DFT-PBEsol gives a (010) film of SrNiF4 (about 7 Å thick (on the ordered crystal's own axes), with H for the outermost F) a largest spin moment on one atom of 1.417 μB.

BEEF-vdW predicts that rhombohedral Ni5Ba6O15 in R32 has a largest spin moment on one atom of 1.497 μB.

v2-sregTM gives Ba2RuAlO6 in Fm-3m (+3% shear strain between [110] and [001]) (remark: not the ground state) a largest spin moment on one atom of 1.827 μB.

r2SCAN0 gives monoclinic AlFeLa2O6 in C2/m a largest spin moment on one atom of 4.263 μB.

PBEsol+SOC gives orthorhombic MnCd3S3Se in Amm2 (+2% biaxial strain in the (001) plane) a largest spin moment on one atom of 4.264 μB and a largest orbital moment on one atom, in size of 0.003 μB.

DFT-HSE06 gives rhombohedral Cr2MnSiSe6 in R3 (+2% biaxial strain in the (0001) plane, other dimensions held) a largest spin moment on one atom of 4.573 μB, an energy relative to the unstrained cell of 9.228 meV/atom and a mean in-plane stress, positive in tension of 3.453 GPa.

DFT-PBEsol gives monoclinic FeCaOTe in P2_1/m a largest spin moment on one atom of 3.115 μB.

HLE17 predicts that tetragonal CuGdOSe in P4/nmm has a largest spin moment on one atom of 6.605 μB.

DFT-r2SCAN predicts that orthorhombic NbFeO4 in F222 has a largest spin moment on one atom of 3.946 μB.

AK13 gives BiCrF6 in R-3 a largest spin moment on one atom of 2.916 μB.

DFT-PBEsol gives Na2FeSe2 in Ibam (remark: not the ground state) a largest spin moment on one atom of 3.192 μB.

DFT-r2SCAN gives KFeO2 in I-42d a largest spin moment on one atom of 3.645 μB. In experiments on KFeO2 (Pbca), the ordered moment is 3.91 μB (for Fe, neutron powder diffraction).